Simulation summary

MgPd7Se2 (I4/mmm) | r2SCAN | mean interband ε2 from 800 to 2500 nm: 36
InSnF3 (Cmc21) | r2SCAN+rVV10 | layer ionisation energy: 5.73 eV | layer electron affinity: 3.13 eV | layer thickness between outermost nuclei: 5.23 Å | layer spacing in the crystal: 7.80 Å | shortest contact between layers: 3.43 Å
La2NiRh3Ga4 (P-4m2) | r2SCAN | states at the Fermi level per eV per atom of its element (La 5d): 0.66 | states at the Fermi level per eV per atom of its element (La 4f): 0.088 | states at the Fermi level per eV per atom of its element (Ni 3d): 0.54 | states at the Fermi level per eV per atom of its element (Rh 4d): 0.51 | states at the Fermi level per eV per atom of its element (Ga 4s): 0.056 | states at the Fermi level per eV per atom of its element (Ga 4p): 0.46
Sr4O(SeO3)Se2 (Pm) | r2SCAN | highest polar longitudinal frequency: 732 cm-1
wurtzite-stannite Cu₂HgGeS₄, antimony on the germanium site, in the growth that favours it most | r2SCAN with HSE06 band edges | formation energy with Fermi level in mid gap: 1.14 eV
Mn4Ir3Al4 (P4/mmm), (001) surface | r2SCAN | work function: 4.0 eV
ZrTa₂Co₉ (R3̄m) | r2SCAN | quadrupole coupling size (Ta): 1085 MHz | highest NQR line (Ta): 232 MHz
Ag₂TiO₃(110) slab (C2/c), terminated by Ag over O and, on the other side, terminated by Ag over O and TiO | r2SCAN | mean surface energy: 0.73 J/m² | filled surface states above valence top: 0.34 eV | mean tensile surface stress averaged over directions: -0.2 N/m
Sc₂Tc₃Si (P6₃/mmc) | r2SCAN | shear modulus: 60 GPa | Young's modulus: 163 GPa
UCoGa₅ (P4/mmm), +1% biaxial strain in the (001) plane | r2SCAN | density of states within about 0.2 eV of the Fermi level: 0.465 states/eV per atom | energy relative to the unstrained cell: 2.298 meV/atom | mean in-plane stress, positive in tension: 2.129 GPa
C₆H₁₆Cl₄MnN₂ (P2₁/m) | r2SCAN+rVV10 | largest spin moment within a sphere: 4.23 μB
CSe2 (Cmce) | HSE06+D3 | energy relative to the P42/mnm structure: -12.99 meV/atom
Mo (Im3̄m) | OFR2 | volume: 15 Å³/atom; vs experiment: volume = 15.57 Å³/atom (diffraction)
AcTiTaO₆ (C2) | r2SCAN | energy above hull: 0.0 meV/atom | cohesive energy: 7.17 eV/atom | density: 7.35 g/cm³ | formation energy with spin-orbit coupling: -3.480 eV/atom
ordered Mg₁.₅Zn₁.₅Al₄ (Immm) | r2SCAN | calculated band gap: 0.0 eV
Fm-3m Pt(110) on Fddd Sc2Te3(001) | r2SCAN+rVV10 (remark: this method failed a lab check: work of separation) | work of separation: 2.12 J/m²
Mg₃Zn₃Se₅Te (P3m1) | HLE16 | mean electron effective mass: 0.25 m_e
Na₂CaHgSb₂ (Pmc2₁) | HSE06 | calculated band gap: 0.4 eV
Pd₄AuIn₃ (P4/mmm), neutral indium on the palladium site (site 2 of 2), 32-atom cell | HSE12 | density of states within about 0.4 eV of the Fermi level: 0.258 states/eV per atom
MoPd₅Au₂ (I4/mmm) | r2SCAN | electrons per atom (filled shells, Mo 4d): 5.0 | band centre from the Fermi level (filled shells, Mo 4d): -2.99 eV | electrons per atom (filled shells, Pd 4d): 9.3 | band centre from the Fermi level (filled shells, Pd 4d): -3.07 eV | electrons per atom (filled shells, Au 5d): 9.7 | band centre from the Fermi level (filled shells, Au 5d): -4.18 eV
SrGd₂O₄ (Pnma) | Boltzmann equation in the hybrid HSE06 (remark: without scattering by spins) | ratio of the best direction's lattice thermal conductivity to the worst's at 300 K by the Boltzmann equation in HSE06: 2.43 | lattice thermal conductivity in HSE06 at 300 K in the worst direction: 1.66 W/(m K) | mean lattice thermal conductivity at 300 K by the Boltzmann equation in HSE06: 2.51 W/(m K)
Ba2Si3O8 (P21/c), F on O's site, site 4e at 0.23 0.23 0.48 | HSE06 | transition level above valence band (+1/-1): 5.02 eV | transition level below conduction band (+1/-1): 1.28 eV
BaZnSnSi₂ (I4̄m2) | r2SCAN+SOC | density of states within about 0.2 eV of the Fermi level: 0.356 states/eV per atom
double perovskite La₂NiTiO₆(010) slab, 11.1 Å film | PBEsol+DMFT | largest lasting moment of a d shell in the paramagnet: 1.856 μB | largest instantaneous moment of a d shell: 1.902 μB
CaSO₄ (P2₁3) | r2SCAN | shear modulus: 10 GPa | Young's modulus: 28 GPa; vs experiment: CaSO4 (Cmcm): shear modulus = 29.3 GPa (295 K, Voigt-Reuss-Hill average of measured elastic constants); CaSO4 (anhydrite, Cmcm): Young's modulus = 87 GPa
Cr₅Rh (P4/mmm) | r2SCAN | reflectance (450 nm): 53 % | reflectance (550 nm): 55 % | reflectance (633 nm): 55 % | reflectance (650 nm): 56 %
LaOBr (P4/nmm), on the r2SCAN structure | HISS | calculated least direct gap: 5.91 eV; vs experiment: band gap = 5.35 eV (powder, diffuse reflectance)
bcc Mo (110) on a bcc Cs (110) substrate | r2SCAN+rVV10 | work of separation: 1.01 J/m² | shortest distance across: 3.42 Å | contact potential: 2.73 eV
La₂₁Fe₈C₁₂Bi₇(100) slab (Fm3̄m), terminated by half a layer of C over 4 La and, on the other side, terminated by half a layer of C over La₅Bi₅ | r2SCAN | mean surface energy: 0.85 J/m² | mean tensile surface stress averaged over directions: 0.9 N/m
YNiSb (F4̄3m), nickel monovacancy, in the growth that favours it most | r2SCAN with HSE06 band edges | formation energy with Fermi level at valence band top (charge 0): 0.15 eV
Ba₄ZrN₄ (P1̄) | r2SCAN | elastic constant (C45): -0.9 GPa | elastic constant (C46): -0.2 GPa | elastic constant (C56): 0.2 GPa
Pb₂SnSSe₂ (P3̄m1), +2% biaxial strain in the (10-10) plane | vdW-DF2 | calculated band gap: 0.4 eV